Calculated properties

| Crystal | Symmetry | Case | Functional | Remark | Result | measured |
|---|---|---|---|---|---|---|
| Sb$_2$SO$_6$ | Ccce | on the lattice of Sb2SeO6 | GGA-PBEsol | - | calculated band gap 2.01 eV | - |
| K2Tl3Cl5 | C2/m | - | r2SCAN+rVV10 | - | valence-band separation E$_{v1}$ − E$_{v2}$ 0.04 eV | - |
| CeNi$_2$Sn$_2$ | P4/nmm | - | r2SCAN meta-GGA | - | average volume per atom 19.9 A^3/atom | CeNi2Sn2 (I4/mmm): volume = 19.95 Å³/atom (diffraction) |
| TiC(001)/V(110) interface | - | - | r2SCAN+rVV10 | - | separation work 4.43 J/m^2; min(W$_{sep}$, 2γ_metal) 4.43 J/m^2; contact angle θ 59.0 °; interface distance d$_{int}$ 1.75 Å | - |
| Cs2AmO2F4 | C2/m | - | r2SCAN meta-GGA | - | E above hull 0.0 meV/atom; crystal binding energy relative to isolated atoms 4.29 eV/atom; density ρ 5.65 g cm⁻³; ΔE$_f$ with SOC -2.939 eV/atom | - |
| Sr$_2$Mn(OH)$_6$ | P2$_1$/c | - | r2SCAN+U | - | B/G 1.92; v$_l$ 4.99 km s⁻¹; speed of sound (transverse waves) 2.77 km s⁻¹; average speed of sound 3.08 km s⁻¹; θ$_D$ 428 K; κ$_{min}$ 1.3 W m-1 K-1 | - |
| TaAgGa2 | P4/mmm | - | GGA-PBEsol | - | lowest q = 0 optical phonon frequency ν$_{opt}$ (minus sign if imaginary) 96.11 cm^-1 | - |
| KPu$_2$Cl$_7$ | Cmmm | - | r2SCAN+rVV10 shifted to the HSE06 gap | - | refractive index n (λ → ∞) 1.68; high-frequency dielectric constant ε$_∞$ 2.83; refractive index at a wavelength of 589 nm 1.71; birefringence in the long-wavelength limit 0.027; optical birefringence at 589 nm 0.032; Abbe number 39 | - |
| B8 magnesium telluride | - | - | r2SCAN+rVV10 | - | average volume per atom 26.0 A^3/atom | MgTe (P63mc): volume = 33.00 Å³/atom (diffraction) |
| Ca$_2$Mg$_2$SiGe | P2$_1$/m | - | MACE-MPA-0 (machine-learned potential) | - | energy relative to the Pmc21 ordering 0.420 meV/atom | - |
| TaOBr$_2$Cl | C2/m | - | r2SCAN+rVV10 | - | electron density-of-states effective mass 4.7 mₑ; effective density of states at the conduction band edge at room temperature 2.6e+20 cm^-3; energy offset of the second conduction band from the first 0.01 eV; hole eff. mass 2.5 mₑ; effective hole mass for density of states calculations 4.3 mₑ; N$_v$ at room temperature 2.2e+20 cm^-3 | - |
| CeCoGe$_3$ | I4mm | - | r2SCAN meta-GGA | metallic, and in good metals electrons carry most of the heat | B/G 1.84; v$_l$ 4.80 km s⁻¹; speed of sound (transverse waves) 2.69 km s⁻¹; average speed of sound 3.00 km s⁻¹; θ$_D$ 340 K; κ$_{min}$ 0.82 W m-1 K-1 | - |